N incorporated on the Te sublattice in CuMgInTe3 (space group Cm) (site 2a at 0.84 0 0.6) was studied in DFT-HSE06, where its transition level above valence band (0/-1) equals 0.05 eV and its transition level below conduction band (0/-1) equals 1.37 eV.

BaCaPdAl (space group R3m) was studied in r2SCAN+rVV10, where its states at the Fermi level equals 0.77 per eV per atom.

RbTlS (space group P3m1) was studied in DFT-HSE06 (remark: doubtful: it includes the strain energy of another functional's geometry), where its formation energy equals -0.73 eV per atom.

Within DFT-r2SCAN, Ta3WCr8 (space group P3m1) is found to have a mean Bader charge (Ta) of 0.79 e, a mean Bader charge (W) of -0.34 e and a mean Bader charge (Cr) of -0.25 e.

Within DFT-r2SCAN, NiRu5Al6 (space group Immm) is found to have an interband ε2 (0.5 eV) of 62, an interband ε2 (0.75 eV) of 22, an interband ε2 (1 eV) of 12, an interband ε2 (1.25 eV) of 7.8, an interband ε2 (1.5 eV) of 6.9 and an interband ε2 (2 eV) of 9.1.

Within DFT-r2SCAN, the LaOSe (116) surface (space group I4_1/acd) is found to have a surface energy of 0.56 J/m².

AgHg2InS4 (space group I-42m) was studied in r2SCAN+rVV10 (remark: without LO-TO splitting), where its highest zone-center phonon frequency equals 311 cm⁻¹.

Within DFT-r2SCAN, Rb3NaV2O7 (space group C2/m) is found to have a volume of 17.5 Å³ per atom.

KBaCu2Sb2 (space group P-3m1) (spin-orbit: if heavy) was studied in the Boltzmann equation for a metal (on r2SCAN's electron-phonon coupling, with PBEsol's spin-orbit correction), where its phonon-limited resistivity at 300 K in r2SCAN, with any correction for spin-orbit coupling equals 21.75 μΩ cm, its phonon-limited resistivity at 300 K along the best direction equals 14.50 μΩ cm, its ratio of the highest to the lowest resistivity by direction equals 1614.03, its mean free path of electrons at 300 K in r2SCAN, with any correction for spin-orbit coupling equals 17.8 nm, its Drude lifetime of the electrons at 300 K in r2SCAN, with any correction for spin-orbit coupling equals 21.5 fs and its resistivity at 300 K of a square wire 8 nm wide in r2SCAN, with any correction for spin-orbit coupling equals 27.5 μΩ cm.

Within DFT-r2SCAN, Sc2Pd3Sn (space group P-3m1) is found to have a reflectance (450 nm) of 33 %, a reflectance (550 nm) of 39 %, a reflectance (633 nm) of 45 % and a reflectance (650 nm) of 46 %.

K2IrAgH6 (space group P-3m1) was studied in DFT-r2SCAN, where its electron density of states mass equals 1.5 m_e, its effective density of conduction states at 300 K equals 4.7e+19 per cm³, its distance to the next conduction band equals 0.86 eV, its hole mass equals 15 m_e, its hole density of states mass equals 34 m_e and its effective density of valence states at 300 K equals 4.9e+21 per cm³.

Ta5Ga2As (space group Fmmm) was studied in DFT-r2SCAN (remark: metallic, and in good metals electrons carry most of the heat), where its bulk over shear modulus equals 2.12, its longitudinal sound speed equals 4.82 km/s, its transverse sound speed equals 2.59 km/s, its mean sound speed equals 2.90 km/s, its Debye temperature equals 339 K and its minimum lattice thermal conductivity equals 0.86 W/(m K).

Within DFT-r2SCAN, BaNb2O6 (barium metaniobate) (space group Pbam) is found to have a calculated band gap of 3.09 eV. In the lab, BaNb2O6 (C2221) shows a band gap of 3.77 eV (powder, diffuse reflectance).

Within PET-OMat-S (machine-learned potential), ZrTi6C2N5 (space group Cm) (-1% uniaxial strain along [010]) is found to have an energy relative to the unstrained cell of 1.523 meV/atom and a uniaxial stress, positive in tension of -4.885 GPa.

Within DFT-r2SCAN, NbW2B4 (space group Immm) is found to have a bulk modulus of 337 GPa.

Na2Sn2Ge2O7 (space group P-3) was studied in DFT-HSE06, where its calculated least direct gap equals 3.80 eV, its calculated band gap with spin-orbit coupling equals 2.74 eV and its calculated least direct gap with spin-orbit coupling equals 3.78 eV.

Ta2Nb2Rh (space group I4/mmm) was studied in DFT-r2SCAN, where its resistivity times mean free path along worst axis equals 19.9 ×10⁻¹⁶ Ω m².

PbIn2I8 (space group C2/m) was studied in r2SCAN+rVV10, where its calculated band gap equals 2.07 eV.

A Pt vacancy in 1T-platinum disulfide was studied in r2SCAN+rVV10 with HSE06 band edges, where its unpaired electrons (charge +2) equals 0.00, its unpaired electrons (charge 0) equals 0.00, its unpaired electrons (charge -1) equals 1 and its unpaired electrons (charge -2) equals 0.00.

La3NiAl3Sn2 (space group P-62m) was studied in DFT-r2SCAN, where its colour CIELAB (L*) equals 77, its colour CIELAB (a*) equals 3, its colour CIELAB (b*) equals -1 and its colour CIELAB (C*) equals 4.

RhPd3In4 (space group P4/mmm) was studied in DFT-r2SCAN (remark: metallic, and in good metals electrons carry most of the heat), where its longitudinal sound speed equals 4.09 km/s and its minimum lattice thermal conductivity equals 0.61 W/(m K).

Sc4Co2NiIr (space group R-3m) was studied in DFT-r2SCAN, where its states at Fermi level with spin-orbit coupling equals 0.35 per eV per atom and its cohesive energy with spin-orbit coupling equals 5.10 eV/atom.

Within DFT-r2SCAN, La6Pt13In4 (space group Im-3m) is found to have a states at the Fermi level per eV per atom of its element (La 5d) of 0.64, a states at the Fermi level per eV per atom of its element (La 4f) of 0.071, a states at the Fermi level per eV per atom of its element (Pt 5d) of 0.17, a states at the Fermi level per eV per atom of its element (In 5s) of 0.037 and a states at the Fermi level per eV per atom of its element (In 5p) of 0.48.

Within DFT-r2SCAN, RaSr2OsO6(O2) (space group P2/m) is found to have a hole mass (at 18° from a) of 3.9 m_e, a hole mass (along b) of 4.8 m_e and a hole mass (at 18° from the normal to the ab plane) of 6.2 m_e.

CsCl-type HfRh was studied in r2SCAN+rVV10, where its formation energy equals -0.87 eV per atom. Experiment gives it a formation enthalpy of -191.6 kJ/mol, or -0.9929 eV/atom (experimental value quoted from Topor and Kleppa).

Interstitial H in BaTi2F10 (space group C2/c) was studied in r2SCAN with HSE06 band edges, where its zero phonon line (hole capture at charge 0) equals 5.17 eV, its relaxation energy (hole capture at charge 0) equals 0.75 eV, its mean phonon energy (hole capture at charge 0) equals 73 meV, its lower bound on the Huang Rhys factor (hole capture at charge 0) equals 10.2 and its emission peak if radiative (hole capture at charge 0) equals 4.42 eV.

Within DFT-r2SCAN, Ti3Ni4Zn (space group R-3m) is found to have a superconducting gap of 0.81 meV, a gap spread of 27 %, a London penetration depth of 84 nm, a coherence length of 35 nm, a Sommerfeld coefficient with phonon enhancement of 28 mJ/(K² mol of formula units) and a states of both spins at Fermi level of 0.78 per eV per atom.

Within DFT-r2SCAN, Y4RhSb (space group P21/m) is found to have a field gradient Vzz (Rh) of 14.6 ×10²¹ V/m², a field gradient's asymmetry (Rh) of 0.85, a field gradient Vzz (Sb) of -8.33 ×10²¹ V/m², a field gradient's asymmetry (Sb) of 0.09, a quadrupole coupling size (Sb) of 109 MHz and a highest NQR line (Sb) of 32.8 MHz.

A native S interstitial in roquesite (copper indium sulfide) (in the growth that favours it most) was studied in r2SCAN with HSE06 band edges, where its formation energy with Fermi level in mid gap equals 1.88 eV.

La3CuGeSe7 (space group P6_3) was studied in r2SCAN and r2SCAN+rVV10, where its largest Pockels coefficient equals 1.07 pm/V, its largest n3r equals 24.1 pm/V and its largest n3r over the permittivity along the field equals 1.59 pm/V.

AgBC4N4 (silver tetracyanoborate) (space group P-43m) (+1.6% uniaxial strain along [001]) was studied in DD-r2SCANH (remark: doubtful: the step to a band edge, which was taken from another method's bands, may not hold here), where its calculated band gap equals 8.55 eV.

TaV5Ru6 (space group Cmmm) was studied in DFT-r2SCAN, where its magnetisation equals 0.34 T and its spin polarisation at Fermi level equals 72 %.